Experimental results

| formula | unit-cell volume [Å³], experimental |
|---|---|
| MgI2 (CdI2 type (C6), P-3m1, Z = 1) | 102.8 |
| CrSe (NiAs type, P63/mmc, 4 atoms per cell) | 71.34 |
| Cd2GaAgS4 (Pmn21, Z = 2) | 372.9 |
| Ca3Be2Si3H2O12 (P42/n, 88 atoms per cell, diffraction) | 947.2 |